First ionisation energy
- Cr: 653 kJ/mol
- N: 1402 kJ/mol
- Ta: 728 kJ/mol
- Mo: 684 kJ/mol